DFT results

Calculations on C14H18N2Ni2O14 (#2) with r²SCAN+U+rVV10 yield a cell volume per atom of 8.9 Å³/atom.
Calculations on orthorhombic FeLaO3 with HSE06 hybrid DFT yield a largest magnitude of the magnetisation integrated over one Fe-centred atomic sphere of 3.98 Bohr magnetons. Measurements on it find an ordered moment of 4.6 μB (orthorhombic perovskite, for Fe).
With r2SCAN meta-GGA, we obtain for In2Au10Ba (#69) an unscreened Drude plasma frequency ħω_p of 4.48 eV, a minimum unscreened plasma energy over polarizations of 3.80 eV, a −ε1/ε2 at 633 nm of 0.85, a solar absorptivity of the opaque material of 29 %, a light transmittance τv of a 10 nm layer of 28 % and a hyperbolic window width of 0.00 eV.
With r²SCAN+rVV10, we obtain for AgC6F5 (Cmcm) an electron effective mass m* of 1.70 m0.
With vdW-DF-cx, we obtain for SnBr2 (C2/m) a lowest Γ-point phonon frequency excluding acoustic modes (imaginary reported as negative) of 29.45 1/cm.
With PBEsol+U, we obtain for CuV3O8 (Cm) a longitudinal piezoelectric e constant maximised over direction of 1.40 C/m², a piezoelectric coefficient d33 maximized over crystal orientation of 17.6 pC/N, a max. piezo charge constant d (shear mode) of 40.1 pC/N, a magnitude of dh of 7.8 pC/N, a maximum longitudinal piezoelectric voltage coefficient g33* of 104 mV m/N and a largest squared electromechanical coupling coefficient for thickness vibration of 4.5 %.
Calculations on MgAuBi (F-43m) with r²SCAN+rVV10 yield a partial DOS of Au 5d states at EF per eV and Au atom of 0.053, a partial DOS of Bi 6s states at EF per eV and Bi atom of 0.028 and a partial DOS of Bi 6p states at EF per eV and Bi atom of 0.21.
Calculations on Cs3TeO4F (#215) (+3% isotropic strain within the (111) plane) with HSE06+BSE yield an exciton binding energy (lowest direct state) of 2.710 eV and an energy of the lowest optically active exciton of 3.393 eV.
Calculations on Zr3Cd3Cu2 (P-62m) (on the lattice of Zr3Au3Cu2) with r2SCAN meta-GGA yield an electronic DOS in a window of about ±0.2 eV centered on the Fermi energy of 1.033 states/eV per atom.
With LAK, we obtain for Mo2NbS4Se2 (#156) an electronic DOS in a window of about ±0.2 eV centered on the Fermi energy of 0.278 states/eV per atom.
With r2SCAN meta-GGA, we obtain for WMg2CaN4 (#31) a me* (DOS) of 1.7 m0, a NC (300 K) of 5.5e+19 per cm³, an energy difference between the first and second conduction bands of 0.07 eV, an effective mass of holes of 3.5 m0, a hole DOS mass mdh of 4.8 m0 and an effective DOS Nv (T = 300 K) of 2.6e+20 per cm³.
Calculations on GaInBaF6 (#156) with r2SCAN meta-GGA yield a maximum squared thickness-shear coupling factor of 13.2 %, a thin-film piezo coefficient e31f (max.) of 1.52 C/m² and a (e31,f²/ε)_max of 9.0 GPa.
Calculations on Al2Rh2Ca (#127) with r2SCAN meta-GGA yield a density of states at the Fermi energy of 0.27 per eV per atom.
With PET-OMat-S (machine-learned potential), we obtain for CrRbTeO6 (#149) an elastic stiffness c44 of 11.41 GPa, an isotropic Poisson ratio (VRH) of 0.340, a longitudinal wave speed cL in a polycrystal of 4.198 km/s, a S-wave velocity of the polycrystalline material of 2.069 km/s and a θD from the mean sound velocity of 271.6 K.
Calculations on Ga2NiAc3O9 (#164) with r²SCAN+U yield a computed band-gap energy (incl. SOC) of 0.00 eV.
With r2SCAN meta-GGA, we obtain for Y3In2Ga2 (C2/m) a cell volume per atom of 25.0 Å³/atom.